DFT results

| Crystal | Symmetry | measured | Functional | Result |
|---|---|---|---|---|
| Hf3P | P42/n | - | r²SCAN | ΔE_hull 0.0 meV/atom; cohesive energy 6.48 eV per atom; density of states at the Fermi energy 0.54 per eV per atom; bare linear specific-heat coefficient γb 5.08 mJ/(mol K²); density 12.47 g cm⁻³; ΔEf with SOC -0.862 eV per atom |
| YMgScS4 | Imma | - | r²SCAN | 50 K vibrational entropy 13.3 J/(mol K); 100 K vibrational entropy 51.8 J/(mol K); 200 K vibrational entropy 131.6 J/(mol K); 298 K vibrational entropy 191.1 J/(mol K); 600 K vibrational entropy 306.6 J/(mol K); 1000 K vibrational entropy 394.8 J/(mol K) |
| CaTa3S6 (calcium tantalum sulfide) | P6_3/mcm, #193 | - | r²SCAN | ΔE_hull 0.0 meV/atom; cohesive energy 5.91 eV per atom; density of states at the Fermi energy 0.34 per eV per atom; bare linear specific-heat coefficient γb 7.9 mJ/(mol K²); density 6.20 g cm⁻³; ΔEf with SOC -1.539 eV per atom |
| ZnCr5Se8 | F-43m | - | r²SCAN | CV at 50 K 92 J/(mol K); CV at 100 K 216 J/(mol K); CV at 200 K 304 J/(mol K); CV at 298 K 328 J/(mol K); CV at 600 K 343 J/(mol K); CV at 1000 K 347 J/(mol K) |
| CsCl-type rhodium aluminide (RhAl) | - | density = 8.1 g/cm³ (X-ray) | r²SCAN | ΔE_hull 0.0 meV/atom; cohesive energy 5.68 eV per atom; density of states at the Fermi energy 0.22 per eV per atom; bare linear specific-heat coefficient γb 1.02 mJ/(mol K²); density 8.17 g cm⁻³ |
| intermetallic Y2Au2Bi | P4/mbm, #127 | - | r2SCAN+rVV10 | ΔE_hull 117 meV/atom; cohesive energy 4.66 eV per atom; density of states at the Fermi energy 0.44 per eV per atom; bare linear specific-heat coefficient γb 5.20 mJ/(mol K²); density 10.75 g cm⁻³; ΔEf with SOC -0.889 eV per atom |
| Hf5CoSn3 | P63/mcm | - | r²SCAN | ΔE_hull 18 meV/atom; cohesive energy 5.56 eV per atom; density of states at the Fermi energy 0.67 per eV per atom; bare linear specific-heat coefficient γb 14.13 mJ/(mol K²); density 11.86 g cm⁻³; ΔEf with SOC -0.416 eV per atom |
| La2B8O15 | P2/c | - | r²SCAN | CV at 50 K 30 J/(mol K); CV at 100 K 92 J/(mol K); CV at 200 K 217 J/(mol K); CV at 298 K 325 J/(mol K); CV at 600 K 503 J/(mol K); CV at 1000 K 572 J/(mol K) |
| Yb3Cu4Si4 (ytterbium copper silicide) | Immm, #71 | - | r²SCAN | ΔE_hull 22 meV/atom; cohesive energy 4.20 eV per atom; density of states at the Fermi energy 1.28 per eV per atom; bare linear specific-heat coefficient γb 33.1 mJ/(mol K²); density 8.12 g cm⁻³; ΔEf with SOC -0.561 eV per atom |
| La2AuGe3 | Imm2 | - | r²SCAN | ΔE_hull 11 meV/atom; cohesive energy 4.70 eV per atom; density of states at the Fermi energy 0.55 per eV per atom; bare linear specific-heat coefficient γb 7.74 mJ/(mol K²); density 8.02 g cm⁻³; ΔEf with SOC -0.892 eV per atom |
| zircon-type ScVO4 | I41/amd | volume = 11.72 Å³/atom (diffraction), density = 3600 kg/m³, bulk modulus = 178 GPa (zircon, 300 K, high-pressure powder XRD) | r²SCAN | volume V at T = 300 K 11.83 A^3/atom; ρ(300 K) 3.74 g cm⁻³; static-lattice bulk modulus 164 GPa; bulk modulus at 0 K 160 GPa; bulk modulus at 300 K 158 GPa; heat capacity Cp at 300 K 110.4 J/(mol K) |
| intermetallic Ba3MgGa2 | P2_1/c, #14 | - | r²SCAN | ΔE_hull 95 meV/atom; cohesive energy 2.52 eV per atom; density of states at the Fermi energy 0.61 per eV per atom; bare linear specific-heat coefficient γb 8.58 mJ/(mol K²); density 4.34 g cm⁻³ |